Calculated properties

compound	symmetry	case	method	remark	ΔHf [eV atom⁻¹]	lab value
Ag3BrI2	Imm2	-	r²SCAN	-	-0.45	-
Ba2YbPuO6	C2/m	-	r²SCAN	-	-3.27	-
Rb2Y2Te3Se	P3m1	-	r2SCAN+rVV10	-	-1.74	-
L21 ScAg2In	-	-	r²SCAN	-	-0.34	-
Ti4AuZn3	P4/mmm	-	SCAN+rVV10	doubtful: it includes the strain energy of another functional's geometry	-0.34	-
KGdSeS	P2/m	-	GGA-PBEsol	-	-1.84	-
LaAg6Si2	P4/mmm	-	SCAN	doubtful: it includes the strain energy of another functional's geometry	-0.24	-
In4AsPBi2	I-4	-	rev-vdW-DF2	-	-0.04	-
(N2H5)4(P4O12)	P-1	-	r2SCAN+rVV10	-	-1.02	-
Sc2Fe2CSn2	C2/m	ferromagnetic configuration	DFT-LDA	doubtful: it includes the strain energy of another functional's geometry	-0.36	-
Cs5RbCl2Br4	C2/m	-	r²SCAN	-	-2.15	-
BiSbSeTe2	-	two-dimensional structure	r2SCAN+SOC	doubtful: it includes the strain energy of another functional's geometry	-0.20	-
ThCr2Si2-type LaPd2As2	-	-	r²SCAN	-	-0.99	-
La2ZrS5	Pnma	-	RPBE	-	-1.91	-
C22H12S4	P-1	-	HSE06+D3(BJ)	doubtful: the cell isn't fully relaxed	0.04	-
Y6SnAs2S3	C2/m	-	r²SCAN	-	-1.87	-
TiRu2Sb	P4/mmm	-	GGA-PBEsol	-	-0.39	-
V4C3As	P63/mmc	-	r²SCAN	-	-0.55	-
VW4Si3	I4/mcm	-	r²SCAN	-	-0.30	-
Ti4GaAlN2	P-6m2	-	GGA-PBEsol	-	-1.32	-
MnCoSn	Cmcm	-	GGA-PBEsol	-	0.02	-
B2 PdCu	-	-	r²SCAN	-	-0.12	formation enthalpy -25.3 kJ/mol
Ca5MgIn4	P4/mmm	-	r²SCAN	-	-0.48	-
palladium tetrafluoride	P2/c	-	r2SCAN+rVV10	-	-1.33	-
La2Pd2Ga	C2/m	-	r²SCAN	-	-0.82	-
NOTT-400 (C16H8O10Sc2)	-	-	r2SCAN+rVV10	-	-0.92	-
Ca2Ag2Ge	C2/m	-	r²SCAN	-	-0.38	-
La3PtBi	Cmcm	-	r2SCAN+rVV10	-	-1.00	-
C7H5CuN6S	P21/c	-	r2SCAN+rVV10	-	0.09	-
(SrxCa1−x)2SiO4 (x = 0.625)	P21/c	configurationally random alloy	r²SCAN	-	-3.29	-
ZnPS3	C2/m	-	HSE06+D3(BJ)	-	-0.63	-
NaTl3(SeO4)2	P-3m1	-	r²SCAN	-	-1.05	-